compound	space group	system	method	remark	result	experimental value
Mo$_{2}$Te$_{6}$W	R3m, rhombohedral	-	HSE06+D3	-	cell volume per atom 23.0 Å³/atom	-
CsCl-type HfRu	-	-	DFT (PBEsol)	-	cell volume per atom 16.4 Å³/atom	volume 16.77 Å³/atom (diffraction)
CrO$_{6}$Sr$_{2}$Ta	I4/m, tetragonal	-	r2SCAN meta-GGA	-	magnetization M 0.00 μB per atom	-
KCu2S2	P-3m1	-	r2SCAN+rVV10	-	lowest of the three principal plasma energies 1.18 eV; α$_{sol}$ (flat surface) 63 %; −ε′/ε″ (1064 nm) 2.52; reflectance at 1064 nm 56 %; light transmittance τ$_{v}$ of a layer of thickness 10 nm under daylight illumination 87 %; ΔR between polarizations at 1064 nm 81 points	-
AsKSn (10$\bar{1}$0)	P6$_{3}$mc, hexagonal	film 3.6 angstroms in thickness	DFT-LDA	-	valence band maximum below the vacuum level 4.41 eV	-
Ruddlesden-Popper Sr2ZrO4	I4/mmm	-	r2SCAN+rVV10	-	theoretical density 5.11 g cm⁻³; decomposition energy (negative if stable) 39 meV/atom; cohesive energy of the solid 6.48 eV per atom	-
Ti2RuAl	P3m1	-	DFT (PBEsol)	-	Debye temperature from elastic constants 405.1 K	-
ThMn12-type Fe$_{12}$Zr	I4/mmm, tetragonal	-	r2SCAN meta-GGA	-	E$_{form}$ 0.00 eV per atom	-
BaGe$_{3}$Te$_{4}$	R$\bar{3}$m, rhombohedral	-	r2SCAN+rVV10 with independent particles and HSE06's gap	-	IPA optical dielectric constant 22.73; polarization-dependent absorption edge shift 0.30 eV; theoretical maximum solar cell efficiency for a film 30 nm thick 22.7 %; linear absorption coefficient at a wavelength of 589 nm 63.90 per μm	-
Al$_{2}$Ga$_{2}$GeO$_{8}$	C2/m, monoclinic	-	r2SCAN meta-GGA	-	minimum interatomic distance 1.814 Å	-
MnMoO$_{6}$Sr$_{2}$	R$\bar{3}$, rhombohedral	-	r2SCAN meta-GGA	-	theoretical density 5.53 g cm⁻³; decomposition energy (negative if stable) 0 meV/atom; cohesive energy of the solid 5.63 eV per atom	MnMoO6Sr2 ((NH4)3FeF6 type, Fm-3m): density 5.516 g/cm³ (X-ray density)
CsCl-type AlRh	-	-	DFT (PBE)	doubtful	density of states within about 0.4 eV of the Fermi energy 0.303 states/eV per atom	-
Be$_{2}$Se$_{4}$Th	Cccm, orthorhombic	temperature: 300, grain: 50	Boltzmann equation in PET-MAD, on a structure that the potential relaxed and DFT didn't	-	ratio of coherences' conductivity κ$_{C}$ to total lattice thermal conductivity at room temperature (Boltzmann equation, machine-learned force field) 3 %; relative weight of the four-phonon channel in the scattering of phonons that carry heat, from MLIP-based Boltzmann transport at room temperature 3 %; cutoff MFP giving half of the total lattice thermal conductivity at room temperature by the BTE with a machine-learned force field 40.4 nm; average lattice thermal conductivity at room temperature for a grain size of 50 nm (BTE, machine-learning potential) 2.41 W/(m K)	-
BiI2Cl	Immm	-	r2SCAN+rVV10, averaged at 300 K	-	average hole effective mass 1.26 m0	-
zinc-blende GeSi	-	-	GW (G0W0@PBE)	-	calculated energy band gap 1.01 eV	Si0.5Ge0.5 (alloy, amorphous): optical gap 1.45 eV (film, hydrogenated a-Si,Ge:H, about 50 at.% Ge, glow discharge, Tauc plot)
Ag$_{2}$InS$_{4}$Sc	P3m1, trigonal	-	r2SCAN+rVV10	-	theoretical density 4.99 g cm⁻³; decomposition energy (negative if stable) 11 meV/atom; cohesive energy of the solid 4.17 eV per atom	-
Ca3SnO	R-3m	-	HSE06 hybrid DFT	-	magnetization M 0.00 μB per atom	-
BGaP$_{2}$	P$\bar{4}$m2, tetragonal	+3% biaxial strain parallel to (001)	SevenNet-l3i5 (machine-learned potential)	-	strain energy per atom 15.68 meV/atom; half-trace of the in-plane stress tensor (compression negative) 5.456 GPa	-
Cd$_{2}$CsHg$_{2}$La	P$\bar{3}$m1, trigonal	-	DFT (PBEsol)	-	resistivity of a square wire of width 8 nm at room temperature 48.2 μΩ cm	-
MoP	P-6m2	at 8 GPa	PET-OMAD-S (machine-learned potential)	-	elastic tensor component C$_{44}$ 187.6 GPa; Hill-averaged Poisson ratio 0.287; polycrystalline longitudinal elastic wave velocity v$_{l}$ 7.407 km/s; transverse elastic wave velocity in the polycrystal 4.047 km/s; Debye temperature from elastic constants 563.0 K	MoP (hexagonal WC-type, P-6m2) at ambient pressure: Debye temperature 573 K (single crystal, calorimetric, specific heat)
Mg$_{2}$O$_{4}$Sn	Pbam, orthorhombic	-	r2SCAN meta-GGA	-	magnetization M 0.00 μB per atom	-
Al$_{2}$OsRh	Fm$\bar{3}$m, cubic	-	r2SCAN meta-GGA	-	theoretical density 10.82 g cm⁻³; decomposition energy (negative if stable) 7 meV/atom; cohesive energy of the solid 6.02 eV per atom; DOS(E$_{F}$) 0.24 per eV per atom	-
CaF$_{6}$Pd	R$\bar{3}$, rhombohedral	under biaxial strain of -3% in the (0001) plane, other dimensions fixed	HSE06@PBE	-	calculated minimum direct energy gap 4.523 eV	-
Fe$_{2}$Li$_{3}$O$_{8}$Si$_{2}$	P1, triclinic	-	r2SCAN+U	-	cell volume per atom 11.0 Å³/atom	-
Ca$_{3}$PbS$_{4}$	Pm$\bar{3}$m, cubic	-	DFT (PBEsol)	-	theoretical density 4.049 g cm⁻³; mean distance to the closest neighbouring atom 2.859 Å; lattice constant a 5.717 Å; mean nearest-neighbour (NN) distance of calcium for a coordination number of 6 2.859 Å; mean nearest-neighbour (NN) distance of lead for a coordination number of 6 2.859 Å	-
O$_{4}$SeTe	P2$_{1}$, monoclinic	-	r2SCAN+rVV10	-	calculated min. direct gap 3.43 eV	-
Bi$_{2}$O$_{6}$PbZr	R32, rhombohedral	P = 6 GPa	HSE06 hybrid DFT	-	calculated energy band gap 1.56 eV	-
BNRuTh	P4/nmm, tetragonal	-	PBEsol, Reuss's bound at 300 K	-	B$_{R}$ (300 K, PBEsol) 218 GPa	-
O'3-NaNiO2	C2/m	u: 12.0, double counting: following, kelvin: 600	PBEsol+DMFT at 600 K with U = 12 eV, paramagnetic	-	DMFT spectral gap in the paramagnetic state 0.0 eV; max. long-lived local moment m$_{z}$ (DMFT, PM phase) 1.0 Bohr magnetons; largest single-axis instantaneous local moment from dynamical mean-field theory 1.39 Bohr magnetons	-
CuAu-ordered GaAlN2	P-4m2	+2.4% biaxial strain in the (001) plane	DFT (PBEsol)	-	lattice constant a 3.218 Å; c-axis length 4.301 Å; theoretical density 4.651 g cm⁻³; mean distance to the closest neighbouring atom 1.922 Å; shortest bond length from Ga to its first coordination sphere 1.962 Å; longest Ga–neighbour distance in the first coordination sphere 1.962 Å	-
H$_{4}$NP	P2$_{1}$/c, monoclinic	-	r2SCAN+D4	-	theoretical density 1.31 g cm⁻³; decomposition energy (negative if stable) 85 meV/atom	-
KTa2NbO8	Cmcm	-	r2SCAN+rVV10	-	theoretical density 5.78 g cm⁻³; cohesive energy of the solid 6.90 eV per atom	-